Q: What does r2SCAN with HSE06's shift give for glassy SiAlTiOx (Si:Al:Ti = 69:16:15) (remark: a learned potential made the glass)?
A: The theoretical optical gap E_opt from Tauc extrapolation is 4.872 eV and the index of refraction at 633 nm is 1.577.

Task: estimate the r2SCAN result for LaNi2Cu (R3m).
Answer: optical reflectivity R at 450 nm 56 %, optical reflectivity R at 550 nm 56 %, optical reflectivity R at 633 nm 53 % and optical reflectivity R at 650 nm 53 %

Q: What does r2SCAN+rVV10 give for C12H15Cl3NO5P (P21)?
A: The formation energy per atom is -0.36 eV per atom.

Q: What does r2SCAN give for Mg3Rh2Zn4 (C2/m) (remark: metallic, and in good metals electrons carry most of the heat)?
A: The bulk modulus divided by modulus of rigidity is 2.65, the longitudinal acoustic velocity is 4.80 km s⁻¹, the shear wave velocity is 2.40 km s⁻¹, the Debye-averaged speed of sound is 2.70 km s⁻¹, the Debye temperature (ΘD) is 326 K and the minimum lattice thermal conductivity is 0.88 W m⁻¹ K⁻¹.

Q: What does HSE06 give for Zr on Y's site in amorphous Y2O3 (remark: this method failed its lab check; a learned potential made the glass)?
A: The σ[ε(+1/0)] over sites, level referenced to the VBM is 0.31 eV and the σ[ε(0/-1)] over sites, level referenced to the VBM is 0.27 eV.

Q: What does r2SCAN+rVV10 give for the NbAs2(20-1)/TaAs2(20-1) interface?
A: The W_sep is 2.74 J/m^2, the closest atomic contact across the interface is 2.43 angstrom and the contact potential difference V_CPD is -0.0743 eV.

Q: What does r2SCAN+U give for Rb2LaPuO6 (Fm-3m)?
A: The maximum sphere-projected spin moment is 1.28 μ_B.

Q: What does r2SCAN give for a (11-2) slab of BaTi(PO4)2 (C2/m)?
A: The surface energy γ is 0.63 J/m^2.

Task: estimate the r2SCAN result for Sr2CaO3 (P-3m1).
Answer: conduction-band Fröhlich electron–phonon coupling constant 2.49, binding energy of the electron polaron 159 meV, polaronic electron mass 0.92 m_e, Fröhlich polaron coupling constant for holes 4.21, hole-polaron binding energy Eb 276 meV and m* (hole polaron) 4.1 m_e

Task: estimate the r2SCAN result for Ca3O(CO4) (I4/mcm).
Answer: bulk modulus 117 GPa

Task: estimate the r2SCAN result for Y2CrZnAs2O2 (P-4m2).
Answer: theoretical energy band gap 0.00 eV

Q: What does PET-MAD-S 1.6 (machine-learned potential) give for NaTl2NbSe4 (I-42m)?
A: The lowest optical-branch frequency at the BZ center (negative for an imaginary mode) is 27.89 cm^-1.

Q: What does HSE06 give for a silver interstitial defect in glassy LaHfO (atomic ratio La:Hf:O = 18.2:18.2:63.6) (remark: this method failed its lab check; a learned potential made the glass)?
A: The σ[ε(+2/+1)] over sites, level referenced to the VBM is 0.24 eV, the σ[ε(+1/0)] over sites, level referenced to the VBM is 0.40 eV, the σ[ε(0/-1)] over sites, level referenced to the VBM is 0.34 eV and the σ[ε(+1/-1)] over sites, level referenced to the VBM is 0.34 eV.

Q: What does r2SCAN+rVV10 give for the Ti(0001)/single-layer InSe junction (remark: the sheet didn't stay whole)?
A: The rigid work of separation is 5.050 J/m^2, the interlayer distance is 1.902 angstrom, the contact work function is 4.602 eV and the change in E_vac after adding the 2D layer is 0.554 eV.

Task: estimate the r2SCAN+D4 result for L12 TiRh3.
Answer: P-wave velocity 6.49 km s⁻¹, transverse sound velocity vt 3.66 km s⁻¹ and Debye temperature (ΘD) 501 K
Experimentally, TiRh3 (Pm-3m) has a Debye temperature of 526 K (calorimetric).

Task: estimate the EAM (force field) result for PdCu4 (Immm).
Answer: V/N 12.6 A^3/atom
As measured, PdCu4 (P42/m) has a volume of 12.44 Å³/atom (diffraction).

Task: estimate the r2SCAN result for BaGeO2(OH)2 (Cc).
Answer: shortest O–H bond length 1.02 angstrom, shortest Ge–O bond length 1.73 angstrom and shortest Ba–O bond length 2.65 angstrom

Q: What does r2SCAN give for Y2Re3Al (P63/mmc)?
A: The Y 4d orbital occupancy per atom is 2.2, the occupied Y 4d band centre relative to EF is -2.12 eV, the Re 5d orbital occupancy per atom is 6.0, the occupied Re 5d band centre relative to EF is -2.49 eV, the Al 3p orbital occupancy per atom is 2.3 and the occupied Al 3p band centre relative to EF is -3.03 eV.

Q: What does HISS give for Ni3Sb (I4/mmm) (remark: doubtful: it relaxed to a cell whose proportions differ from the given one's by over 8%)?
A: The theoretical energy band gap is 0.00 eV.

Q: What does r2SCAN give for La3Pt4Sb4 (Immm)?
A: The optical reflectivity R at 450 nm is 42 %, the optical reflectivity R at 550 nm is 43 %, the optical reflectivity R at 633 nm is 46 % and the optical reflectivity R at 650 nm is 46 %.

Q: What does r2SCAN give for calcium stannate (CaSnO3) (R-3)?
A: The low-frequency dielectric constant is 10.1.
In experiments on CaSnO3 (perovskite, Pnma), the static permittivity is 14 (ceramic, 293 K, at 1 MHz).

Q: What does LDA (VWN) give for Ca3MgCu2 (P4/mmm)?
A: The density of states within about 0.2 eV of the Fermi energy is 0.842 states/eV per atom.

Task: estimate the r2SCAN result for ScFe6Al6 (Immm).
Answer: G-modulus 89 GPa and Young's modulus of elasticity 217 GPa

Q: What does r2SCAN give for clinoenstatite (MgSiO3) (P21/c) (at 600 K)?
A: The median mean free path Λ of thermal energy carriers is 16 nm, the thermal-conductivity-weighted median phonon group velocity is 4.4 km s⁻¹ and the thermal-conductivity-weighted median phonon lifetime is 2.9 ps.

Q: What does r2SCAN give for ScPt2Cu (Pmmm)?
A: The mean Sc Bader volume is 9.4 Å³, the mean Pt Bader volume is 20.2 Å³ and the mean Cu Bader volume is 11.3 Å³.

Q: What does r2SCAN give for ScRu4Ge3 (I4/mmm)?
A: The bulk modulus is 217 GPa.

Q: What does r2SCAN give for CoIr4Ga3 (I4/mmm)?
A: The D(EF) is 0.18 per eV per atom.

Task: estimate the r2SCAN result for BiScSbO6 (P-31c).
Answer: plasma energy ħω_p 2.01 eV, vF,rms 2.64 ×10⁵ m/s, interconnect figure of merit ρλ 35.1 ×10⁻¹⁶ Ω m², plasma frequency along the direction where it is lowest 1.75 eV, largest principal plasma frequency 2.46 eV and best-axis ρλ 25.6 ×10⁻¹⁶ Ω m²

Task: estimate the r2SCAN result for Ca3NTe (Pm-3m).
Answer: spin polarization at the Fermi level 1 %

Task: estimate the r2SCAN with HSE06 band edges result for samarium incorporated on the magnesium sublattice in cordierite (Mg2Al4Si5O18).
Answer: zero-phonon line energy E_ZPL for capture of a hole by the defect with charge 0 5.56 eV, structural relaxation energy after a defect of charge 0 captures a hole 0.91 eV, avg. phonon energy (h⁺ capture at q = 0) 81 meV, free-to-bound emission peak (radiative hole capture, initial q = 0) 4.66 eV and emission bandwidth at 300 K for hole capture by a center of charge 0 0.67 eV

Task: estimate the r2SCAN result for TaZn2 (Fd-3m).
Answer: optical reflectivity R at 450 nm 44 %, optical reflectivity R at 550 nm 51 %, optical reflectivity R at 633 nm 51 % and optical reflectivity R at 650 nm 52 %

Task: estimate the r2SCAN result for Li3Ca2TaO6 (C2/m).
Answer: me* 1.80 m_e